r2SCAN+rVV10 gives amorphous (HfO2)0.608(Nb2O5)0.139(La2O3)0.127(BaO)0.127 (remark: a learned potential made the glass) a harmonic c_V at 100 K of 0.146 J/g·K, a harmonic c_V at 150 K of 0.209 J/g·K, a harmonic c_V at 200 K of 0.256 J/g·K, a harmonic c_V at 250 K of 0.291 J/g·K, a harmonic c_V at room temperature of 0.316 J/g·K and a harmonic c_V at 400 K of 0.349 J/g·K. r2SCAN+rVV10 gives a Mg2SiO4 (101)/Pb2ZrTiO6 (110) [perovskite (100)] stack an interface separation energy of 2.30 J/m², a shortest interatomic distance across the interface of 1.95 Å and an interface dipole (ID) of -0.92 eV. r2SCAN meta-GGA predicts that Co2SnP (space group Pmmn) has a color coordinate L* of 74, an a* of 4, a b* of 5 and a chroma in the CIE L*a*b* colour space of 6. r2SCAN+SOC gives the (100) surface of ZrTaSi (space group P4/nmm) (3.8 Å film) a DOS within ~0.2 eV of E_F of 1.009 states/eV per atom. r2SCAN meta-GGA gives the neutral silicon vacancy in zinc-blende GeSi (space group F-43m) (Si-rich chemical potentials) an E_f (unrelaxed) of 3.31 eV and a Δμ_tot of 0.0 Bohr magnetons. r2SCAN with HSE06 band edges gives the lutetium vacancy in sodium lutetium sulfide (space group R-3m) (remark: further charges may be stable) a zero-phonon line for electron capture in charge state -2 of 1.83 eV, a relaxation energy E_rel (electron capture, initial charge -2) of 0.59 eV, an average phonon energy for electron capture in charge state -2 of 24 meV, a lower bound on the HR factor for electron capture at charge -2 of 24.0, a classical nonradiative multiphonon (NMP) barrier for electron capture in charge state -2 of 0.66 eV and a PL peak position for radiative electron capture by the -2 charge state of 1.24 eV. r2SCAN+SOC predicts that C15 Fe2Hf (space group Fd-3m) has a spin contribution to the magnetization of 0.97 T. When it is measured, the saturation moment per atom is 1.12 μB (4.2 K, saturation magnetization). r2SCAN meta-GGA gives O6Sb2W (space group P21) a specific heat capacity at constant volume c_V (T = 298 K) of 0.330 J/g·K.